Calculated properties

DFT-r2SCAN run on Lu2BiSbO6 (R3) finished: lowest optical phonon at the zone centre (negative if imaginary) = 41.40 cm⁻¹, mean electronic relative permittivity = 4.024, long-wavelength refractive index (mean over directions) = 2.006, birefringence (extraordinary less ordinary index) = -0.053
DFT-r2SCAN run on SrAg2Al5 (No. 71), (103) facet finished: adsorption energy of H2O by r2SCAN = -0.68 eV, adsorption energy of NH3 by r2SCAN = -0.77 eV, adsorption energy of H2O less that of NH3 by r2SCAN = 0.093 eV
DFT-r2SCAN run on wadsleyite-type zinc silicate finished: mean Bader basin volume (Zn) = 8.4 Å³, mean Bader basin volume (Si) = 2.9 Å³, mean Bader basin volume (O) = 12.4 Å³
r²SCAN+rVV10 run on Ir(111) bonded to MgO(001) (remark: this method failed a lab check: a work of adhesion's change between two substrates) finished: work of separation = 0.87 J/m², work of adhesion (at most twice the metal's surface energy) = 0.87 J/m², contact angle = 135 degrees
r²SCAN+D3(BJ) run on AgNCO (No. 11) finished: volume = 14.1 Å³ per atom; vs lab value: volume = 14.89 Å³/atom (diffraction)
r²SCAN+rVV10 with HSE06 band edges run on Fm-3m SrSe(100) on P-3m1 BaMg2Bi2(0001) finished: valence offset (film less substrate) = -2.03 eV, conduction offset (film less substrate) = 0.341 eV
DFT-HSE06 run on MgTi2O2(PO4)2 (No. 14), Ti_Mg (remark: further charges may be stable) finished: transition level above valence band (+2/+1) = 2.76 eV, transition level below conduction band (+2/+1) = 2.31 eV, transition level above valence band (+1/0) = 4.67 eV
DFT-r2SCAN run on KLiRhF5 (No. 15) finished: field gradient Vzz (K) = 3.03 ×10²¹ V/m², field gradient's asymmetry (K) = 0.22, quadrupole coupling size (K) = 4.41 MHz, highest NQR line (K) = 2.22 MHz, field gradient Vzz (Li) = 0.053 ×10²¹ V/m², field gradient's asymmetry (Li) = 0.65
r²SCAN+U shifted to the HSE06 gap run on Al19CrO30 (No. 1) finished: refractive index at 589 nm (at 31° from b) = 1.72, refractive index at 589 nm (at 12° from a) = 1.73, refractive index at 589 nm (at 17° from c) = 1.73
r²SCAN+U run on K2NiSnO4 (No. 5) finished: theoretical band gap = 2.13 eV
r²SCAN+rVV10 with HSE06 band edges run on orthorhombic silicon disulfide (No. 72), H_i finished: zero phonon line (electron capture at charge 0) = 2.07 eV, relaxation energy (electron capture at charge 0) = 2.08 eV
DFT-PBEsol run on SiGe8C (No. 160) finished: volume = 20.3 Å³ per atom
HSE06+SOC run on SrYAuSe3 (No. 11), hole transport finished: Seebeck coefficient at 600 K (doping 1e+18 per cm³) = 588 μV/K, Seebeck coefficient at 600 K (doping 1e+19 per cm³) = 390 μV/K, Seebeck coefficient at 600 K (doping 1e+20 per cm³) = 199 μV/K, Seebeck coefficient at 600 K (doping 1e+21 per cm³) = 30 μV/K
DFT-r2SCAN run on TiNi4Pt7 (No. 2) finished: electrons per atom (filled shells, Ti 3d) = 2.8, band centre from the Fermi level (filled shells, Ti 3d) = -3.03 eV, electrons per atom (filled shells, Ni 3d) = 8.7, band centre from the Fermi level (filled shells, Ni 3d) = -1.96 eV, electrons per atom (filled shells, Pt 5d) = 9.0, band centre from the Fermi level (filled shells, Pt 5d) = -3.74 eV
DFT-r2SCAN run on Y3PdGa3Ge2 (No. 189) finished: interband ε2 (0.5 eV) = 28, interband ε2 (0.75 eV) = 26, interband ε2 (1 eV) = 19, interband ε2 (1.25 eV) = 24, interband ε2 (1.5 eV) = 25, interband ε2 (2 eV) = 22
DFT-r2SCAN run on CuSi3 (No. 164) finished: formation energy = 0.08 eV per atom
DFT-r2SCAN run on V12W3Mo (No. 123) finished: resistivity times mean free path along worst axis = 6.79 ×10⁻¹⁶ Ω m², spin polarisation of current = -2 %
DFT-r2SCAN run on Pt7Ge (No. 225) finished: density = 19.55 g/cm³, energy above competing phases = 37 meV/atom, cohesive energy = 5.58 eV/atom, states at Fermi level = 1.12 per eV per atom
DFT-r2SCAN run on Na2CoTe2F (No. 164) finished: formation energy = -1.21 eV per atom
DFT-r2SCAN run on Tb4Mg3Co2 (No. 10) finished: formation energy = -0.12 eV per atom
r²SCAN+rVV10 run on Mn6Si (No. 166) (remark: doubtful: the run may have ended in a false, metastable or unconverged electronic or spin state) finished: density of states within about 0.2 eV of the Fermi level = 0.855 states/eV per atom, spin polarisation near the Fermi level = -51.18 %, largest spin moment on one atom = 3.804 μB
PET-MAD-S 1.6 (machine-learned potential) run on MgZnSe2 (P3m1), at 1.5 GPa finished: mean lattice thermal conductivity at 300 K = 15.43 W/(m K), lattice thermal conductivity across the c axis at 300 K = 16.16 W/(m K), lattice thermal conductivity along the c axis at 300 K = 13.97 W/(m K), mean lattice thermal conductivity at 300 K with a single isotope of each element = 16.57 W/(m K)
r²SCAN+rVV10 run on K3Sc3SnSe8 (R-3m), 119Sn Mössbauer spectrum finished: isomer shift against CaSnO3 or SnO2 (Sn) = 1.36 mm/s, quadrupole splitting (Sn) = 0.15 mm/s, field gradient Vzz (Sn) = -1.78 ×10²¹ V/m², field gradient's asymmetry (Sn) = 0.00
DFT-r2SCAN run on LaVO4 (lanthanum vanadate) (No. 88), absolute temperature 300 K finished: lattice thermal conductivity within one 100 nm grain (a) = 4.1 W/(m K), lattice thermal conductivity within one 100 nm grain (b) = 4.1 W/(m K), lattice thermal conductivity within one 100 nm grain (c) = 3.0 W/(m K)
DFT-r2SCAN run on V3W2Mo3 (No. 71) finished: states at the Fermi level per eV per atom of its element (V 3d) = 0.51, states at the Fermi level per eV per atom of its element (W 5d) = 0.29, states at the Fermi level per eV per atom of its element (Mo 4d) = 0.39
DFT-r2SCAN run on ZnIn6Sn (No. 12) finished: interband ε2 (3 eV) = 4.5, interband ε2 (5 eV) = 1.0
r²SCAN+rVV10 run on ZrAs2Se5 (No. 11) finished: theoretical least direct gap = 0.51 eV
MACE-MPA-0 (machine-learned potential) run on MgHg3Se3Te (No. 156) finished: formation energy = -0.45 eV per atom
DFT-r2SCAN run on SrCoC (No. 14) finished: shear modulus = 43.9 GPa, Young's modulus = 113 GPa, Poisson ratio = 0.29, density = 5.49 g/cm³, hydrostatic bulk modulus = 78.9 GPa, universal anisotropy index = 1.7
DFT-r2SCAN run on BaMg6Sn2 (No. 123) finished: shear modulus = 25.6 GPa, Young's modulus = 63.3 GPa, Poisson ratio = 0.23, density = 3.61 g/cm³, hydrostatic bulk modulus = 39.7 GPa, universal anisotropy index = 0.60
DFT-r2SCAN run on La5Sn3As (No. 193) finished: sunlight absorbed by an opaque piece = 54 %, daylight through a 10 nm film = 28 %, width of hyperbolic range = 0.00 eV, mean interband ε2 from 800 to 2500 nm = 22
DFT-r2SCAN run on DyTiSi (P4/nmm) finished: bulk modulus = 95 GPa